Calculated properties

As measured, HfO2 (P21/c) has a highest zone-centre phonon of 773 cm⁻¹ (Raman scattering). With DFT-r2SCAN, we obtain for anatase HfO2 (remark: without LO-TO splitting) a highest optical phonon frequency at Γ of 666 1/cm. With DFT-r2SCAN, we obtain for trigonal Ga4P2AsSb in #156 (-2% [1-100] uniaxial strain) (remark: without LO-TO splitting) a highest optical phonon frequency at Γ of 369 1/cm. Calculations on triclinic ordered Si0.5Ge0.5O2 in #1 (under biaxial strain of +1% in the (100) plane, other dimensions fixed) with DFT-PBEsol (remark: without LO-TO splitting) yield a highest optical phonon frequency at Γ of 1086 1/cm. With DFT-r2SCAN, we obtain for orthorhombic In2SnO5 in #62 (remark: without LO-TO splitting) a highest optical phonon frequency at Γ of 953 1/cm. With DFT-PBEsol, we obtain for rhombohedral ordered Mg0.5Cd0.5S in #166 (remark: without LO-TO splitting) a highest optical phonon frequency at Γ of 388 1/cm. With MACE-MPA-0 (machine-learned potential), we obtain for IrBiTe in Pmn21 (remark: without LO-TO splitting) a highest optical phonon frequency at Γ of 172 1/cm. Calculations on triclinic MnSb2F12 in #2 with r2SCAN+U+rVV10 (remark: without LO-TO splitting) yield a highest optical phonon frequency at Γ of 703 1/cm. With DFT-HSE06, we obtain for trigonal LiSrCuF6 in #149 (uniaxial ε_[1-100] = +2.25%, ε_⊥ = 0) (remark: without LO-TO splitting) a highest optical phonon frequency at Γ of 517 1/cm.